Simulation summary

Compound & Symmetry & Method & Result & lab value \\
\hline
AlI₂Cl & Cm, No. 8 & r2SCAN+rVV10 shifted to the HSE06 gap & refractive index (589 nm, 50° from c) 1.90; nb(589 nm) 1.99; real part of the refractive index at 589 nm with the electric field 24° off the a axis 2.00 & - \\
RbMnSb & P4/nmm, No. 129 & r2SCAN+rVV10 shifted to the HSE06 gap & ordinary refractive index at 589 nm 3.73; index of refraction along c at a wavelength of 589 nm 3.14 & - \\
Ac₂InSbO₇ & Imma, No. 74 & r2SCAN shifted to the HSE06 gap & refractive index at 589 nm for light polarized along a 2.02; nb(589 nm) 2.01; index of refraction along c at a wavelength of 589 nm 2.01 & - \\
Co(HSeO3)2·2H2O & P21/c & r2SCAN+U+rVV10 shifted to the HSE06 gap & refractive index (589 nm, 46° from c) 1.71; nb(589 nm) 1.82; real part of the refractive index at 589 nm with the electric field 16° off the a axis 1.83 & - \\
BiTeO₄ & C2, No. 5 & r2SCAN shifted to the HSE06 gap & nb(589 nm) 2.28; index of refraction along c at a wavelength of 589 nm 2.29; RI (589 nm, ⊥ bc plane) 2.40 & - \\
Rb₃TlV₂Cl₉ & C2/m, No. 12 & r2SCAN+U+rVV10 shifted to the HSE06 gap & real part of the refractive index at 589 nm with the electric field 35° off the a axis 1.78; nb(589 nm) 1.87; refractive index (589 nm, 35° from c) 1.89 & - \\
YFeO₄ & I4₁/amd, No. 141 & r2SCAN+U shifted to the HSE06 gap & ordinary refractive index at 589 nm 3.26; index of refraction along c at a wavelength of 589 nm 4.33 & - \\
AcMgPuO6 & P312 & r2SCAN shifted to the HSE06 gap & ordinary refractive index at 589 nm 2.26; index of refraction along c at a wavelength of 589 nm 2.22 & - \\
FeWO4 & Cmmm & r2SCAN+U shifted to the HSE06 gap & refractive index at 589 nm for light polarized along a 2.90; nb(589 nm) 2.87; index of refraction along c at a wavelength of 589 nm 2.71 & FeWO4 (ferberite): refractive index 2.4 (at 671 nm, Li line); FeWO4 (ferberite, P2/c): refractive index 2.4 (at 671 nm) \\
C₁₆H₁₈ClNO₃ & P1̄, No. 2 & r2SCAN+rVV10 shifted to the HSE06 gap & refractive index (589 nm, 46° from c) 1.65; RI at 589 nm (vibration direction 40° from b) 1.89; real part of the refractive index at 589 nm with the electric field 42° off the a axis 3.80 & - \\
Cs₂Sc₂HfSe₆ & C2/m, No. 12 & r2SCAN+rVV10 shifted to the HSE06 gap & n(589 nm, E ⊥ ab) 2.45; refractive index at 589 nm for light polarized along a 2.80; nb(589 nm) 2.80 & - \\
Ag₂SbBS₄ & Pmn2₁, No. 31 & r2SCAN shifted to the HSE06 gap & refractive index at 589 nm for light polarized along a 4.12; nb(589 nm) 2.86; index of refraction along c at a wavelength of 589 nm 3.23 & - \\
CsCdAlCl₆ & P312, No. 149 & r2SCAN+rVV10 shifted to the HSE06 gap & ordinary refractive index at 589 nm 1.69; index of refraction along c at a wavelength of 589 nm 1.67 & - \\
PbSeO3 & P21/m & r2SCAN shifted to the HSE06 gap & refractive index (589 nm, 20° from c) 2.09; nb(589 nm) 2.15; real part of the refractive index at 589 nm with the electric field 36° off the a axis 2.21 & refractive index 2.12 (mineral optics) \\
C₂₀H₁₀Cl₂N₂ & C2/c, No. 15 & r2SCAN+rVV10 shifted to the HSE06 gap & real part of the refractive index at 589 nm with the electric field 26° off the a axis 1.57; refractive index (589 nm, 21° from c) 2.29; nb(589 nm) 2.75 & - \\
Na₂UNp₂S₆ & C2/m, No. 12 & r2SCAN+rVV10 shifted to the HSE06 gap & nb(589 nm) 2.19; refractive index at 589 nm nearly normal to the ab plane 2.27; real part of the refractive index at 589 nm with the electric field 3° off the a axis 3.34 & - \\
tetragonal bismuth titanate & - & r2SCAN shifted to the HSE06 gap & ordinary refractive index at 589 nm 2.64; index of refraction along c at a wavelength of 589 nm 2.55 & Bi4Ti3O12 (phase not stated): refractive index 2.6725 (at 589 nm), refractive index 2.59 (single crystal) \\
Rb₅SbO₅ & C2, No. 5 & r2SCAN shifted to the HSE06 gap & nb(589 nm) 1.70; real part of the refractive index at 589 nm with the electric field 29° off the a axis 1.78; refractive index (589 nm, 49° from c) 1.81 & - \\
cadmium metaphosphate & P2₁2₁2₁, No. 19 & r2SCAN shifted to the HSE06 gap & refractive index at 589 nm for light polarized along a 1.63; nb(589 nm) 1.63; index of refraction along c at a wavelength of 589 nm 1.65 & - \\
Na2NdHoO4 & I-4m2 & r2SCAN shifted to the HSE06 gap & ordinary refractive index at 589 nm 1.87; index of refraction along c at a wavelength of 589 nm 1.90 & - \\
C₁₁H₁₁BrO₂S & Cc, No. 9 & r2SCAN+rVV10 shifted to the HSE06 gap & refractive index (589 nm, 31° from c) 1.80; nb(589 nm) 1.83; real part of the refractive index at 589 nm with the electric field 48° off the a axis 1.89 & - \\
Ba(OH)₂·3H₂O & Pnma, No. 62 & r2SCAN+rVV10 shifted to the HSE06 gap & refractive index at 589 nm for light polarized along a 1.58; nb(589 nm) 1.60; index of refraction along c at a wavelength of 589 nm 1.59 & - \\
GdScCCl₂ & P3m1, No. 156 & r2SCAN+rVV10 shifted to the HSE06 gap & ordinary refractive index at 589 nm 3.01; index of refraction along c at a wavelength of 589 nm 2.72 & - \\
Li₂PuBr₆ & P3̄1c, No. 163 & r2SCAN+rVV10 shifted to the HSE06 gap & ordinary refractive index at 589 nm 2.10; index of refraction along c at a wavelength of 589 nm 2.01 & - \\
PbCd3(CO3)4 & R32 & r2SCAN shifted to the HSE06 gap & ordinary refractive index at 589 nm 1.88; index of refraction along c at a wavelength of 589 nm 1.68 & - \\
C₅H₄O₃N₂ & Cmc2₁, No. 36 & r2SCAN+rVV10 shifted to the HSE06 gap & refractive index at 589 nm for light polarized along a 1.47; nb(589 nm) 2.10; index of refraction along c at a wavelength of 589 nm 1.88 & - \\
Rb2ZnP2Se6 & P-1 & r2SCAN+rVV10 shifted to the HSE06 gap & real part of the refractive index at 589 nm with the electric field 48° off the a axis 2.34; RI at 589 nm (vibration direction 26° from b) 2.45; refractive index (589 nm, 9° from c) 2.58 & - \\
BiInSe₃ & Pnma, No. 62 & r2SCAN shifted to the HSE06 gap+SOC & refractive index at 589 nm for light polarized along a 4.24; nb(589 nm) 4.62; index of refraction along c at a wavelength of 589 nm 4.48 & - \\
C9H16B9NO & P-1 & r2SCAN+rVV10 shifted to the HSE06 gap & RI at 589 nm (vibration direction 51° from b) 1.72; refractive index (589 nm, 37° from c) 1.90; real part of the refractive index at 589 nm with the electric field 43° off the a axis 2.01 & - \\
CsBiMgTe₃ & P2₁/m, No. 11 & r2SCAN+rVV10 shifted to the HSE06 gap & refractive index (589 nm, 12° from c) 3.04; real part of the refractive index at 589 nm with the electric field 31° off the a axis 3.48; nb(589 nm) 3.92 & - \\
Tl4BiCl7 & C2/m & r2SCAN shifted to the HSE06 gap+SOC & refractive index (589 nm, 26° from c) 2.27; real part of the refractive index at 589 nm with the electric field 40° off the a axis 2.36; nb(589 nm) 2.82 & - \\
PaSn₂Br₈ & C2/m, No. 12 & r2SCAN+rVV10 shifted to the HSE06 gap & nb(589 nm) 1.96; real part of the refractive index at 589 nm with the electric field 24° off the a axis 2.06; refractive index (589 nm, 26° from c) 2.11 & - \\